C14H13CuN3OS in P-1 by r²SCAN+rVV10 → net spin moment 0.03 μB per atom
orthorhombic Cu₄CoCaO₆ in Pmm2 by MVS → net spin moment 0.23 μB per atom
orthorhombic Pd₂RbF₅ in Imma by r2SCAN meta-GGA → net spin moment 0.00 μB per atom
Y6TcI10 in P-1 by r²SCAN+rVV10 → net spin moment 0.00 μB per atom
monoclinic AlGa₂MnSe₆ in C2/c by r2SCAN meta-GGA → net spin moment 0.40 μB per atom
tetragonal Zr₂Ca₃As₃ in I4/mmm by r2SCAN meta-GGA → net spin moment 0.00 μB per atom
monoclinic UCdK₂Te₄ in P2/m by r²SCAN+rVV10 → net spin moment 0.25 μB per atom
rhombohedral Co₂Fr₃Br₈ in R3̄m by r²SCAN+U+rVV10 → net spin moment 0.38 μB per atom
hexagonal Au₅Mn in P6̄2m by r²SCAN+rVV10 → net spin moment 0.75 μB per atom
monoclinic Cu₂KH₃Se₂O₁₀ in C2/m by r2SCAN meta-GGA → net spin moment 0.11 μB per atom
rhombohedral TlSmSe₂ in R3̄m by HSE06 hybrid DFT → net spin moment 1.30 μB per atom
orthorhombic V₂As in Cmce by r2SCAN meta-GGA → net spin moment 0.00 μB per atom
monoclinic Al₂Ga₄SrBa₃O₁₂Te in Cm by r2SCAN meta-GGA → net spin moment 0.00 μB per atom
tetragonal Sc₇Ag₈YBa₁₆O₃₂ in I4/mmm by r2SCAN meta-GGA → net spin moment 0.00 μB per atom
rhombohedral Al₄Ir₂Co in R3̄m by r2SCAN meta-GGA → net spin moment 0.14 μB per atom
orthorhombic FeTlF₃ in Cmmm by r²SCAN+U → net spin moment 0.00 μB per atom
cubic PtGe₃ in Im3̄ by r2SCAN meta-GGA → net spin moment 0.00 μB per atom
trigonal ZnCo₃Mn₅Nb₃ in P3m1 by DFT (PBEsol) → net spin moment 0.09 μB per atom
orthorhombic Co₃Cs₂S₄ in Ibam by r2SCAN meta-GGA → net spin moment 0.00 μB per atom
triclinic WMn₂O₇ in P1̄ by r²SCAN+U+rVV10 (remark: the magnetic order is undecided) → net spin moment 0.07 μB per atom
monoclinic UIn₂TlCl₈ in P2/m by r²SCAN+rVV10 → net spin moment 0.08 μB per atom
monoclinic RuCu₂O₅ in P2₁/c by r2SCAN meta-GGA (remark: the magnetic order is undecided) → net spin moment 0.00 μB per atom
NaCl-type chromium monocarbide, -3% biaxial strain in (001), no Poisson relaxation by r2SCAN meta-GGA → net spin moment 0.91 μB per atom
tetragonal Pd₃NdH₄ in P4̄2₁m by r²SCAN+rVV10 (remark: 4f moments left out) → net spin moment 0.00 μB per atom
triclinic PtCuF₆ in P1̄ by r2SCAN meta-GGA → net spin moment 0.12 μB per atom
monoclinic MoRb₃F₆ in P2₁/c by r²SCAN+U → net spin moment 0.30 μB per atom
Mn2FeSbO6 in P21/c by r²SCAN+U → net spin moment 0.00 μB per atom; vs lab value: Mn2FeSbO6 (ilmenite-type, Fe/Sb disordered, R-3): saturation moment per atom 0.435 μB (ceramic, 10 K, SQUID magnetometry)
monoclinic ScBiCaSe₄ in P2/m by r²SCAN+rVV10 → net spin moment 0.00 μB per atom
hexagonal RbFrS in P6̄2m by rev-vdW-DF2 → net spin moment 0.00 μB per atom
Ba3NiAs2Cl4 in P21/m by r²SCAN+rVV10 (remark: the magnetic order is undecided) → net spin moment 0.06 μB per atom
orthorhombic Fe₂CuS₃ by PBE+D3 (remark: D3 may have made this false; in its own antiferromagnetic order) → net spin moment 0.00 μB per atom
tetragonal Pt₃CoSc₄ in I4/mmm by r2SCAN meta-GGA → net spin moment 0.16 μB per atom